Compound  Space group  Case  Functional  Calculated band gap [eV]  experimental value
Cd1 Nb2 O8 Tl4  P-1, no. 2  -  hybrid DFT (HSE06)  3.4  -
Be1 S4 Zn3  P-43m, no. 215  -  DD-r2SCANH  4.5  -
nitratine (NaNO3)  R-3c  -  DFT (r2SCAN)  3.6  -
Mn3 Sn1  Pmmn, no. 59  -  DFT (r2SCAN)  0.0  Mn3 Sn1 (P63/mmc): band gap 0 eV (a metal, no gap)
MgPd3Ag2  P-3m1  -  SCAN  0.0  -
Ca2LaCu  P4mm  -  hybrid DFT (HSE06)  0.0  -
AgAlSe2  P-4m2  +1.5% biaxial strain in the (001) plane  hybrid DFT (HSE06)  1.8  unstrained AgAlSe2 (I-42d): band gap 2.55 eV
Ge1 Pt1 S2 Te2  P-3m1, no. 164  -  hybrid DFT (HSE06)  0.0  -
B0.967Ir0.033As  F-43m, no. 216  random alloy  hybrid DFT (HSE06)  0.8  -
In5 Li1 S4 Se4  P-42m, no. 111  -  hybrid DFT (HSE06)  2.1  -
chalcopyrite cadmium germanium phosphide  -  -  G0W0 with spin-orbit coupling  1.6  band gap 1.8 eV (chalcopyrite, 298 K)
Y3Ni2Al6  Im-3m  -  DFT (r2SCAN)  0.0  -
ordered Na0.75Li0.25S  C222, no. 21  -  BLYP  1.6  -
H6 Hg1 K2 Pd1  Fm-3m, no. 225  -  hybrid DFT (HSE06)  1.6  -
YRh(BO3)2  R32  -  DFT (r2SCAN)  2.0  -
Ag1 Ba2 Cd2 Cu1 S5  Cm, no. 8  +2.25% biaxial strain in the (001) plane, other dimensions held  r2SCANh+SOC  1.8  -